First-principles data

r2SCAN meta-GGA run on Fe2VGa (space group P4/mmm, No. 123) finished: V/N = 12.2 Å³/atom
HSE06 hybrid DFT run on NaLiHfF6 (space group P-31c, No. 163) finished: computed minimum vertical gap between the valence and conduction bands = 9.95 eV, computed Eg (with SOC) = 9.90 eV, computed minimum direct band gap with spin-orbit coupling = 9.94 eV
HSE06 hybrid DFT run on AgMgAuSiTe4 (space group I-4, No. 82) finished: computed minimum vertical gap between the valence and conduction bands = 1.43 eV
mBEEF run on ScPtRh2 (space group P4/mmm, No. 123), external pressure of 10 GPa finished: computed Eg = 0.00 eV
r2SCAN with HSE06 band edges run on CaZnOS (space group P63mc, No. 186), V_O (remark: further charges may be stable) finished: number of unpaired electrons (q = +2) = 0.00, number of unpaired electrons (q = +1) = 1, number of unpaired electrons (q = 0) = 0.00
r2SCAN meta-GGA run on BaSrCa2In2 (space group P-3m1, No. 164) finished: g(EF) = 0.77 per eV per atom
DFT (PBEsol) run on YPtNi (space group P-62m, No. 189), (10-10) slab, 11.7 Å thick finished: vacuum work function = 3.42 eV
PBEsol+SOC run on TaMnAl2 (space group P4/mmm, No. 123), constrained to the VMnAl2 lattice finished: magnetic moment per atom = 0.49 Bohr magnetons per atom
r2SCAN+SOC run on Ta3Rh5 (space group Amm2, No. 38), constrained to the Mo3Rh5 lattice (remark: doubtful: the average over energy may be far from the value at the Fermi level itself, and can even change the other way) finished: electronic DOS in a window of about ±0.2 eV centered on the Fermi energy = 0.725 states/eV per atom
r2SCAN+D3(BJ)-ATM run on ZnTiN2 (space group P3m1) finished: direction-averaged optical dielectric constant = 10.71, direction-averaged n(0) = 3.272
vdW-DF2 run on Ag7PbP3S12 (space group P21/c, No. 14) (remark: it relaxed far from the starting structure) finished: lattice parameter a = 11.388 Å, b = 10.343 Å, c-axis length = 22.326 Å, angle β between lattice vectors a and c = 119.56 degrees
r2SCAN meta-GGA run on Ac2CdTcO6 (space group C2/m) finished: spacing between the uppermost valence band and the next one of like spin = 0.04 eV
the study of adsorption in HSE06+D4 (starting from r2SCAN+rVV10's structures) run on chalcopyrite ZnSnAs2 (space group I-42d, No. 122), (001) slab finished: HSE06+D4 adsorption energy of oxygen = 0.96 eV, HSE06+D4 adsorption energy of sulfur = -0.40 eV, HSE06-D4 adsorption energy of O relative to that of S = 1.364 eV
HSE06 hybrid DFT run on BaMg5As4 (space group P-3m1) finished: computed minimum vertical gap between the valence and conduction bands = 1.75 eV, computed Eg (with SOC) = 1.34 eV
r2SCAN+U run on double perovskite Ba2CoWO6 finished: magnetic moment per atom = 0.00 Bohr magnetons per atom; vs observed: saturation moment per atom 0.21 μB (in a saturating field, 1.6 K, pulsed-field magnetization)
r2SCAN meta-GGA run on Fe3Co5 (space group P4/mmm, No. 123) (remark: metallic, and in good metals electrons carry most of the heat) finished: B/G = 1.91, vl = 6.31 km s⁻¹, transverse elastic wave velocity vt = 3.50 km s⁻¹, mean sound velocity vm = 3.90 km s⁻¹, characteristic Debye temperature Θ = 518 K, κph,min = 1.5 W/(m·K)
r2SCAN+rVV10 run on Fr2NaLuI6 (space group Fm-3m) finished: Vzz(Fr) = 0.00 ×10²¹ V/m², Vzz(Na) = 0.00 ×10²¹ V/m², Vzz(Lu) = 0.00 ×10²¹ V/m², Vzz(I) = 16.8 ×10²¹ V/m², EFG asymmetry parameter η at the I site = 0.00, magnitude of the I quadrupole coupling constant = 280 MHz
r2SCAN meta-GGA run on SrGeF6 (space group R-3, No. 148) finished: stiffness coefficient c15 = -13.8 GPa
r2SCAN+U run on Mg2ScWO6 (space group P1, No. 1) finished: absolute local spin moment on W including SOC = 0.39 μB
r2SCAN+rVV10 run on Cs2SeI4 (space group I4/mmm, No. 139) finished: ΔE_hull = 54 meV/atom, cohesive energy per atom = 2.44 eV atom⁻¹, mass density = 4.07 g cm⁻³, SOC-corrected formation energy = -0.997 eV atom⁻¹
r2SCAN meta-GGA run on GdMnCu4 (space group Cmmm, No. 65), (010) slab finished: surface energy γ = 1.49 J m⁻²
r2SCAN shifted to the HSE06 gap run on RbPu(AsO4)2 (space group P-1, No. 2) finished: n(589 nm) at 31° from the a axis = 1.85, 589 nm refractive index along an indicatrix axis inclined at 22° to b = 1.89, principal refractive index at 589 nm (axis inclined 45° to c) = 1.92
r2SCAN+rVV10 run on RbUS3 (space group Pm-3m, No. 221) finished: effective mass of electrons = 3.50 m_e
r2SCAN meta-GGA run on LaSc3 (space group P-6m2) finished: bandwidth of hyperbolic dispersion = 0.00 eV, average imaginary part of the interband relative permittivity (800–2500 nm) = 46
r2SCAN meta-GGA run on Mg3Ga3Sn (space group P63/m) finished: formation energy from the elements = -0.05 eV atom⁻¹
r2SCAN meta-GGA run on Zr2NbPt (space group Ama2) finished: formation energy from the elements = -0.56 eV atom⁻¹
r2SCAN meta-GGA run on V3Cr3Mn2 (space group Pmmm, No. 47), Sn_Cr (next to 2 Cr and 6 V), 1 out of 12 finished: electronic DOS in a window of about ±0.4 eV centered on the Fermi energy = 0.552 states/eV per atom
r2SCAN + SOC run on CsCuF4 (space group I4/mcm, No. 140), valence-band holes (remark: The holes are so heavy that they may hop rather than move in bands, which the calculation assumes) finished: maximum power factor divided by relaxation time at 300 K = 3.4 ×10¹⁰ W/(m K² s), maximum power factor divided by relaxation time at 600 K = 3.0 ×10¹⁰ W/(m K² s), maximum power factor divided by relaxation time at 900 K = 2.5 ×10¹⁰ W/(m K² s)
r2SCAN+rVV10 with HSE06 band edges run on Pt(111) on a PbF2(111) substrate, fit 2 (remark: this method failed a lab check: a barrier's change between two metals on one substrate) finished: Schottky barrier to the conduction band = 3.24 eV, Schottky barrier to the valence band = 2.19 eV
r2SCAN+rVV10 with HSE06 band edges run on RbHoS2(0001)/InP(111)B heterojunction, fit 2 (remark: 4f levels left out) finished: barrier height for holes going from RbHoS2 to InP = -0.892 eV, barrier height for electrons going from InP to RbHoS2 = 0.881 eV
r2SCAN meta-GGA run on Mg3AgSn2 (space group P4/mmm, No. 123) finished: stiffness coefficient c11 = 67.8 GPa, stiffness coefficient c12 = 41.5 GPa, stiffness coefficient c13 = 55.3 GPa, stiffness coefficient c33 = 50.1 GPa, stiffness coefficient c44 = 14.5 GPa, stiffness coefficient c66 = 12.9 GPa
the RPA on formation and cohesion (on r2SCAN's orbitals) run on MgSnP2 (space group I-42d, No. 122) finished: cohesive energy in the random-phase approximation = 3.29 eV atom⁻¹